First-principles data

r2SCAN meta-GGA gives BeAl2C2 in Pnma a crystal density of 2.88 g/cc, a signed distance to the hull of all other phases (positive above) of 31 meV per atom and a cohesive energy of 5.45 eV/atom.
GW (G₀W₀@PBE) predicts that cubic SrF2 ((001) plane strained biaxially by -3.6%) has a calculated electronic band gap of 10.20 eV.
r2SCAN meta-GGA predicts that LaAg(CO3)2 in R3 has a calculated electronic band gap of 3.19 eV.
r²SCAN fit to orders, Monte Carlo gives Na3Fe2O4 in C2221 (transition: Curie) a Curie temperature from exchange parameters fitted to energies of magnetic configurations of 453 K.
HSE06+D3 predicts that CsTlO2 in I-42d has a cell volume per atom of 21.0 Å^3/atom.
a fit to the RPA's screening (on r²SCAN's bands) predicts that Ca2Si in Fm-3m has an inverse screening radius of 1.12 Å⁻¹.
DFT (PBE) predicts that GaBNP in P3m1 ((0001) plane strained biaxially by +1.2%) has an electron effective mass of 0.22 mₑ.
r2SCAN meta-GGA predicts that scheelite HfGeO4 has a crystal density of 8.44 g/cc, a signed distance to the hull of all other phases (positive above) of -20 meV per atom and a cohesive energy of 6.43 eV/atom.
In experiments on BP (F-43m), the thermal conductivity is 4.6 W/(cm K) (zincblende). DFT (PBEsol) predicts that c-BP has a mean κ_lat (T = 300 K) of 506.5 W m-1 K-1 and an average κ_L at 300 K (isotopically pure) of 567.3 W m-1 K-1.
r²SCAN+rVV10 gives SrTh4Co3Ni in Pmmn a crystal density of 9.81 g/cc, a cohesive energy of 5.41 eV/atom and a density of states at the Fermi energy of 0.66 per eV per atom.
DFT (PBEsol) predicts that PdIn in Pm-3m has a cell volume per atom of 17.1 Å^3/atom.
r2SCAN meta-GGA predicts that CaZn2 in P63/mmc has a width of the photon-energy range with indefinite permittivity of 0.00 eV, a C*_ab of 2, a lightness index L* of 86, an a* value of 0.00, a colour coordinate b* of -2 and a smallest eigenvalue of the plasma frequency tensor of 4.57 eV.
In experiments on CuTe2I (P21/c), the optical gap is 1.2 eV (single crystal, 298 K, spectral reflectance). HSE06+D3 predicts that CuTe2I in P1 has a calculated direct band gap of 1.39 eV, a crystal density of 6.35 g/cc and a signed distance to the hull of all other phases (positive above) of 61 meV per atom.
r2SCAN meta-GGA gives TlTmS2 in R-3m (species: O2) a negative of the reaction energy for O2 uptake of 5.49 eV per molecule and an O2 mass uptake (step 1) of 2.9 %.
DFT (PBE) predicts that K2LiAlSb2 in P-4m2 has a crystal density of 3.30 g/cc, a signed distance to the hull of all other phases (positive above) of -37 meV per atom and a cohesive energy of 2.53 eV/atom.
PBE0 predicts that CoB2O4 in I-4 has a PBE0 band gap of 5.79 eV.
DFT (PBE) predicts that RhSi2 in Fm-3m has a crystal density of 5.74 g/cc, a signed distance to the hull of all other phases (positive above) of 68 meV per atom, a cohesive energy of 5.43 eV/atom and a density of states at the Fermi energy of 0.33 per eV per atom.
r²SCAN+U predicts that CsCoI3 in Pm-3m has a formation energy per atom of -0.84 eV/atom.
r²SCAN+rVV10 predicts that BeH3BO4 in P1 has a total magnetic moment per atom of 0.00 μ_B/atom.
DFT (PBE) predicts that P substituting for Sn in SnGe4Si in P3m1 (1/4 substitution) (remark: doubtful: it includes the strain energy of another functional's geometry) has a substitution energy of 0.21 eV.
r2SCAN meta-GGA gives Cr3VS4 in P-1 a crystal density of 4.30 g/cc, a cohesive energy of 4.33 eV/atom and a density of states at the Fermi energy of 0.281 per eV per atom.
r²SCAN0 predicts that HeCs2SiF6 in P-3m1 has a cell volume per atom of 21.7 Å^3/atom.
r2SCAN meta-GGA predicts that AgCu2NbSe4 in P-42m has an electron effective mass of 1.18 mₑ.
DFT (PBEsol) predicts that defect chalcopyrite HgGa2S4 ((001) plane strained biaxially by +1.5%) has a static dielectric constant of 11.8.
PET-OMAD-S (machine-learned potential) gives Ti2Ag in I4/mmm ((001) plane strained biaxially by +3%) a cell volume per atom of 16.7 Å^3/atom.
In the lab, CdCN2 (R-3m) at ambient pressure shows a = 3.532, c = 14.555 Å (diffraction). DFT (PBEsol) gives CdCN2 in R-3m (external pressure of 10 GPa) a cell parameter a of 3.381 angstrom, a lattice constant c of 14.52 angstrom, a crystal density of 5.285 g/cc, an average nearest-neighbor distance ⟨d_NN⟩ of 1.492 angstrom, a d_min(N–first shell) of 1.227 angstrom and a d_max from N to its first coordination shell of 1.227 angstrom.
DFT (PBE) gives cubic perovskite CsCaBr3 in Pm-3m a total magnetic moment per atom of 0.00 μ_B/atom.
r2SCAN meta-GGA predicts that ZrMnIr2 in P4/mmm has a crystal density of 13.94 g/cc, a signed distance to the hull of all other phases (positive above) of -56 meV per atom, a cohesive energy of 6.57 eV/atom and a density of states at the Fermi energy of 0.29 per eV per atom.
r²SCAN+D3(BJ) gives SrGa2In2 in Imm2 ((010) plane strained biaxially by -1.6%) a calculated electronic band gap of 0.00 eV.
HSE06 hybrid DFT gives NaAlH4 in P-6 a calculated electronic band gap of 4.28 eV.
r²SCAN+U predicts that LiFe2O2(BO3) in P2/m has a formation energy per atom of -2.08 eV/atom.
DFT (PBE) gives ScNiGa in Pnma a cell volume per atom of 15.9 Å^3/atom.